Calculated properties

B4Cr (Immm), +1.6% uniaxial strain along [100]; HSE06; frequency of the lowest Γ-point optical mode (negative values denote imaginary frequencies) 367.4 cm⁻¹
NiAs-type AlP (P63/mmc); LDA; frequency of the lowest Γ-point optical mode (negative values denote imaginary frequencies) 189.2 cm⁻¹
AlGa3InP5 (R3m); PET-OMAD-S (machine-learned potential); frequency of the lowest Γ-point optical mode (negative values denote imaginary frequencies) 44.66 cm⁻¹; directionally averaged lattice thermal conductivity κ_L at room temperature 29.37 W/mK; 300 K lattice thermal conductivity (LTC) transverse to the c axis 35.37 W/mK; κ_l,avg (300 K, no isotope scattering) 30.12 W/mK
PbSi3CGe3 (Amm2), +1.5% biaxial strain in the (010) plane; HSE06; frequency of the lowest Γ-point optical mode (negative values denote imaginary frequencies) 54.33 cm⁻¹
Co2VZn (P4/mmm), +1.5% shear strain between [110] and [001]; PBEsol; frequency of the lowest Γ-point optical mode (negative values denote imaginary frequencies) 177.9 cm⁻¹
K2Ba2BiSb (P-4m2), -2.25% biaxial strain in the (100) plane; PBEsol; frequency of the lowest Γ-point optical mode (negative values denote imaginary frequencies) 28.42 cm⁻¹
CuAgZnGeS4 (I-4); LDA; frequency of the lowest Γ-point optical mode (negative values denote imaginary frequencies) 59.65 cm⁻¹
WSeTe (C2/m), -2% biaxial strain in the (100) plane; r2SCAN+D3(BJ); frequency of the lowest Γ-point optical mode (negative values denote imaginary frequencies) 104.3 cm⁻¹
AlLa2Pt2 (Immm); HSE06; frequency of the lowest Γ-point optical mode (negative values denote imaginary frequencies) 79.92 cm⁻¹
Cs2NaRhCl6 (Fm-3m); PET-OMat-S (machine-learned potential); frequency of the lowest Γ-point optical mode (negative values denote imaginary frequencies) 45.07 cm⁻¹
InSb, +2% uniaxial strain along [110]; PBEsol; frequency of the lowest Γ-point optical mode (negative values denote imaginary frequencies) 170.0 cm⁻¹; directionally averaged lattice thermal conductivity κ_L at room temperature 13.37 W/mK; κ_l,avg (300 K, no isotope scattering) 13.45 W/mK [measured: unstrained InSb (F-43m): thermal conductivity 20 W/(m K) (300 K)]
AuBr2Cs3 (I4/mmm), on the lattice of Cs3AuI2; PET-MAD-S 1.6+D3(BJ) (machine-learned potential); frequency of the lowest Γ-point optical mode (negative values denote imaginary frequencies) 20.83 cm⁻¹
Ba2CuAgCd2S5 (Cm); MACE-MPA-0+D3(BJ) (machine-learned potential); frequency of the lowest Γ-point optical mode (negative values denote imaginary frequencies) 41.65 cm⁻¹
wurtzite AsIn (P6_3mc); PET-MAD-S 1.6 (machine-learned potential); frequency of the lowest Γ-point optical mode (negative values denote imaginary frequencies) 49.21 cm⁻¹
ordered CdSe0.25Te0.75 (Pm), -0.5% biaxial strain in the (001) plane; PBEsol; frequency of the lowest Γ-point optical mode (negative values denote imaginary frequencies) 25.89 cm⁻¹
orthorhombic B2Ru, -0.5% biaxial strain in the (100) plane; MACE-MPA-0 (machine-learned potential); frequency of the lowest Γ-point optical mode (negative values denote imaginary frequencies) 154.3 cm⁻¹